* Ce4Mn4SiGe3 (space group I4mm, no. 107), P = 10 GPa: GGA-PBEsol (remark: without LO-TO splitting) highest optical phonon frequency at Γ 393 1/cm
* SrMg3O4 (space group Cmmm): PET-OMAD-S (machine-learned potential) (remark: without LO-TO splitting) highest optical phonon frequency at Γ 574 1/cm
* LiBa2RuO6 (space group Fm-3m, no. 225): SevenNet-0 (machine-learned potential) (remark: without LO-TO splitting) highest optical phonon frequency at Γ 667 1/cm
* GaAl3PAs3 (space group Cm), -1% biaxial strain in the (010) plane: GGA-PBEsol (remark: without LO-TO splitting) highest optical phonon frequency at Γ 422 1/cm
* Ca2Ga2Se2S3 (space group P-3m1, no. 164): r²SCAN+rVV10 (remark: without LO-TO splitting) highest optical phonon frequency at Γ 467 1/cm
* AgAlSiS4 (space group I-4, no. 82): r2SCAN meta-GGA (remark: without LO-TO splitting) highest optical phonon frequency at Γ 524 1/cm
* Ba2NiTeO6 (space group R-3m): r²SCAN+U (remark: has imaginary modes; without LO-TO splitting) highest optical phonon frequency at Γ 741 1/cm; vs measured: highest zone-centre phonon = 752 cm⁻¹ (polycrystal, 300 K, Raman)
* hexagonal La2O3 (space group P-3m1), +1% biaxial strain in the (11-20) plane: GGA-PBEsol (remark: without LO-TO splitting) highest optical phonon frequency at Γ 435 1/cm; vs measured: unstrained La2O3 (P-3m1): highest zone-centre phonon = 408 cm⁻¹ (single crystal, Raman spectroscopy)
* FeNi3 (space group P63/mmc, no. 194): r2SCAN meta-GGA (remark: without LO-TO splitting) highest optical phonon frequency at Γ 302 1/cm
* Ti3Sn (space group Pm-3m), +1% uniaxial strain along [111]: GGA-PBEsol (remark: without LO-TO splitting) highest optical phonon frequency at Γ 249 1/cm
* monoclinic WO3 (space group P21/c), +3% uniaxial strain along [010], other dimensions held: HSE06 hybrid DFT (remark: without LO-TO splitting) highest optical phonon frequency at Γ 1091 1/cm
* Cd7HgTe8 (space group P3m1, no. 156): GGA-PBEsol (remark: without LO-TO splitting) highest optical phonon frequency at Γ 161 1/cm
* chalcopyrite copper indium sulfide (space group I-42d, no. 122): r2SCAN meta-GGA (remark: without LO-TO splitting) highest optical phonon frequency at Γ 320 1/cm; vs measured: highest zone-centre phonon = 328 cm⁻¹ (infrared spectroscopy)
* AgFeO2 (silver ferrite) (space group C2/c, no. 15): r²SCAN+U (remark: without LO-TO splitting) highest optical phonon frequency at Γ 595 1/cm; vs measured: AgFeO2 (3R delafossite, R-3m): highest zone-centre phonon = 645 cm⁻¹ (single crystal, 300 K, Raman spectroscopy)
* HgCdC4N4S4 (space group I-4, no. 82): GGA-PBEsol (remark: without LO-TO splitting) highest optical phonon frequency at Γ 2163 1/cm; vs measured: highest zone-centre phonon = 2120 cm⁻¹ (FTIR absorption)
* Zn2B2O5 (space group P-1, no. 2): r2SCAN meta-GGA (remark: without LO-TO splitting) highest optical phonon frequency at Γ 1456 1/cm